compound	formation enthalpy (measured) [kJ/mol]
BiSBr (Pnma, powder, 298 K)	-168.2